1. LuNa3Sb2 [I-42d]: DFT-r2SCAN cell volume per atom 31.4 Å³ per atom
2. NbSiAs [P4/nmm], -3.6% biaxial strain in the (001) plane: DFT-PBEsol (remark: doubtful: the k-mesh, or the interpolation on it, may be too coarse) intrinsic resistivity at 300 K 27.7 μΩ-cm [experiment: unstrained NbSiAs (P4/nmm): resistivity 410 μΩ cm (300 K)]
3. AuHf2 [I4/mmm]: DFT-r2SCAN mass density 15.11 g/cc, energy relative to competing phases -70 meV atom⁻¹, cohesive energy of the solid 5.84 eV/atom, density of states at the Fermi level 0.28 per eV per atom
4. Ir2RbAs2 [I4/mmm]: DFT-r2SCAN r2SCAN-calculated λ × mean-squared phonon energy 78 meV², electron-phonon-coupling-weighted log-average phonon energy 13.2 meV